Compound  Space group  System  Method  Remark  Result  observed
orthorhombic Co$_{2}$(SeO$_{3}$)F$_{2}$  #62  -  r2SCAN+U  -  modulus of rigidity (G) 43 GPa; Young modulus 109 GPa  -
cubic boron monoarsenide  #216  uniaxial strain ∥ [001]: +1.5%  PBEsol  without LO-TO splitting  maximum zone-center phonon frequency (no LO-TO splitting) 685 cm⁻¹  unstrained BAs (zinc blende, F-43m): highest zone-centre phonon = 698 cm⁻¹ (single crystal, 294 K, Raman spectroscopy)
triclinic Rb$_{6}$InP$_{3}$  #1  -  r2SCAN+rVV10 shifted to the HSE06 gap  -  refractive index at 589 nm nearly normal to the ab plane 2.62; refractive index at 589 nm nearly parallel to a* 3.17; RI at 589 nm (vibration direction 6° from b) 3.30  -
monolayer MoSSe (S side down) supported on NiSi$_{2}$(110)  -  -  r2SCAN+rVV10  -  rigid work of separation 0.378 J m⁻²; sheet-to-surface distance 3.175 Å; work function Φ of the contact 5.033 eV; vacuum level (VL) shift due to the added sheet -0.688 eV  -
tetragonal Mg$_{3}$Rh$_{4}$Ge  #123  -  r2SCAN  -  g(E$_{F}$) 0.31 per eV per atom  -
monoclinic Rb$_{4}$HIBr$_{2}$  #10  -  r2SCAN+rVV10  -  formation enthalpy -1.58 eV/atom  -
tetragonal LaPd$_{8}$Ga$_{4}$  #139  -  r2SCAN  -  reflectivity (450 nm) 54 %; reflectivity (550 nm) 54 %; reflectivity (633 nm) 58 %; reflectivity (650 nm) 58 %  -
rhombohedral Sc$_{4}$Ni$_{2}$RuGa  #166  -  r2SCAN  -  abs. cross section per particle volume (small sphere in water, 400–700 nm) 15 μm²/μm³; abs. cross section per particle volume (small sphere in water, 700–1350 nm) 9.4 μm²/μm³  -
rhombohedral Ba$_{3}$Y$_{3}$ScSe$_{8}$  #166  -  r2SCAN+rVV10  -  interband ε$_{2}$ at 3 eV 0.56; interband ε$_{2}$ at 5 eV 7.3  -
AlTiBO5  Pnnm  -  r2SCAN+U  -  mass density 3.35 g/cc; formation energy with respect to competing phases 47 meV/atom  -
rhombohedral VFeF$_{6}$  #148  -  PBEsol  without LO-TO splitting  maximum zone-center phonon frequency (no LO-TO splitting) 562 cm⁻¹  -
wurtzite indium(III) arsenide  #186  gallium substituting for indium, substitution level 1/18  SevenNet-0 (machine-learned potential)  -  ΔE$_{sub}$ -0.19 eV  -
monoclinic Ca$_{5}$CoO$_{6}$  #12  -  r2SCAN+U  -  formation enthalpy -2.91 eV/atom  -
tetragonal NbRh  #123  molybdenum substituting for rhodium, substitution level 1/16  r2SCAN  doubtful  ΔE$_{sub}$ 1.67 eV  -
tetragonal CsK$_{2}$RhO$_{2}$  #139  ε$_{biax}$ = +3% in the (001) plane, all other strains zero  r2SCAN  -  largest atomic spin magnetic moment 1.402 Bohr magnetons; strain-induced change in total energy 7.618 meV/atom; mean in-plane stress σ$_{∥}$ (positive = tensile) 1.756 GPa  -
MgSc2Ga2O7  P63mc  (10-10) surface  r2SCAN  may be polar  surface energy σ 1.72 J m⁻²  -
orthorhombic ordered Hf$_{0.5}$Ti$_{0.5}$Ta$_{7}$  #65  -  r2SCAN  -  Hf 5d partial density of states at the Fermi level per eV per Hf atom 1.15; Ti 3d partial density of states at the Fermi level per eV per Ti atom 1.61; Ta 5d partial density of states at the Fermi level per eV per Ta atom 1.11  -
trigonal Nb$_{3}$CoNi$_{2}$Si$_{3}$  #156  -  BLYP  doubtful: it includes the strain energy of another functional's geometry  formation enthalpy -0.14 eV/atom  -
tetragonal CaHfN$_{2}$  #129  -  HSE06  -  theoretical electronic band gap 2.85 eV  -
CaTh3P4  Cmmm  -  r2SCAN+rVV10  -  magnetic moment per atom 0.00 μ_B/atom  -
hexagonal BaPt$_{3}$AuGa  #187  -  r2SCAN  -  Ba 5p orbital occupancy per atom 6.0; normalized first moment of the occupied Ba 5p projected density of states about E$_{F}$ -13.35 eV; Pt 5d orbital occupancy per atom 9.1; normalized first moment of the occupied Pt 5d projected density of states about E$_{F}$ -2.99 eV; Au 5d orbital occupancy per atom 9.6; normalized first moment of the occupied Au 5d projected density of states about E$_{F}$ -4.65 eV  -
Sc2Se3  Immm  -  r2SCAN  -  mean Bader atomic volume of scandium 10.7 Å^3; mean Bader atomic volume of selenium 33.7 Å^3  -
orthorhombic ordered In$_{0.5}$Ga$_{0.5}$F$_{2}$  #63  -  r2SCAN  -  m$_{e}$* along b 0.42 m0; effective electron mass in the a direction 0.64 m0; effective mass of electrons along the crystallographic c axis 0.71 m0  -
EuAl2Se4  Cccm  at 300 K  r2SCAN+rVV10  -  upper cut-off frequency enclosing 50% of the integrated spectral thermal conductivity κ(ω) 44 cm⁻¹; upper cut-off frequency enclosing 90% of the integrated spectral thermal conductivity κ(ω) 159 cm⁻¹  -
trigonal ordered Al$_{0.5}$Ga$_{0.5}$N  #156  -  r2SCAN  -  theoretical lowest direct bandgap 2.892 eV  -
Mg2Sc2Cu3Zn  P-4m2  -  SG4  -  formation enthalpy -0.21 eV/atom  -
monoclinic Y$_{6}$SbAs$_{2}$P$_{3}$  #12  -  HSE06  -  theoretical band-gap energy (incl. SOC) 0.00 eV  -
monoclinic La$_{4}$BiTe$_{2}$Se  #10  -  r2SCAN+rVV10  -  volume 33.0 Å³/atom  -
PaIrS4  Cccm  -  r2SCAN  -  mean Bader atomic volume of protactinium 18.6 Å^3; mean Bader atomic volume of iridium 16.0 Å^3; mean Bader atomic volume of sulfur 24.9 Å^3  -
tetragonal Hf$_{2}$Ni$_{2}$Zn  #127  -  r2SCAN  -  volume 15.6 Å³/atom  -
CdZn2(PO4)2  P-1  -  r2SCAN  -  hole effective mass at 12° from the normal to the ab plane 1.1 m0; hole effective mass at 14° from the a* axis 2.2 m0; hole effective mass at 6° from the b axis 3.1 m0  -
monoclinic hafnium(IV) chloride  #15  -  r2SCAN+rVV10  -  Hf 5d orbital occupancy per atom 2.4; Cl 3p orbital occupancy per atom 5.3; normalized first moment of the occupied Cl 3p projected density of states about the VBM -1.68 eV  -